We ran r²SCAN on Pd3Au2In8 (#65) and found that its wavelength (dip in reflectance) is 660 nm and its reflectance (dip in reflectance) is 63 %.
When a free-standing 2D crystal of NaAlP2Se6 is calculated with HISS, the ionization energy is 7.15 eV.
We ran r²SCAN+rVV10 on CsBr2Cl6 (#15) and found that its energy above hull is 78 meV/atom, its cohesive energy is 1.91 eV/atom and its density is 3.06 g/cm³.
We ran r²SCAN+rVV10 shifted to the HSE06 gap on RbYHgS3 (#63) and found that its refractive index at long wavelengths is 2.28, its electronic permittivity is 5.19, its refractive index at 589 nm is 2.41, its birefringence at long wavelengths is 0.201, its birefringence at 589 nm is 0.244 and its Abbe number is 13.
In the lab, Na5ReO6 (C2/m) shows a volume of 10.83 Å³/atom (diffraction). When Na5ReO6 (#12) is calculated with the RPA on the volume (on PBEsol's orbitals), the volume by the RPA is 11.91 Å³ per atom.
We ran r²SCAN+U on Fe12O13 (#1) and found that its mean Bader basin volume (Fe) is 8.9 Å³ and its mean Bader basin volume (O) is 11.8 Å³.
When C12H15ClN2O2S (P-1) is calculated with r²SCAN+rVV10, the bulk over shear modulus is 2.74, the longitudinal sound speed is 3.68 km/s, the transverse sound speed is 1.82 km/s, the mean sound speed is 2.04 km/s, the Debye temperature is 288 K and the minimum lattice thermal conductivity is 0.91 W/(m K).
When Ba2Zn2O2TeSe (P3m1) is calculated with r²SCAN, the elastic constant (C11) is 90.8 GPa, the elastic constant (C12) is 45.3 GPa, the elastic constant (C13) is 29.7 GPa, the elastic constant (C33) is 75.1 GPa, the elastic constant (C44) is 24.9 GPa and the elastic constant (C14) is 1.6 GPa.
When Ta2WZn (#123) is calculated with r²SCAN, the field gradient Vzz (Zn) is -0.70 ×10²¹ V/m², the field gradient's asymmetry (Zn) is 0.00, the quadrupole coupling size (Zn) is 2.08 MHz and the highest NQR line (Zn) is 0.623 MHz.
When ilmenite-type TlSbO3 (600 K) is calculated with r²SCAN+rVV10, the frequency below which heat is carried in 100 nm grains (50%) is 120 cm-1 and the frequency below which heat is carried in 100 nm grains (90%) is 315 cm-1.
When CrGa4 (Im-3m) is calculated with HSE06 with spin–orbit coupling, the undoped Seebeck coefficient (300 K) is 22 μV/K, the undoped Seebeck coefficient (600 K) is 28 μV/K and the undoped Seebeck coefficient (900 K) is 23 μV/K.
We ran r²SCAN on Ti2NiPtGe2 (Pm) and found that its mean electron effective mass is 1.50 m_e.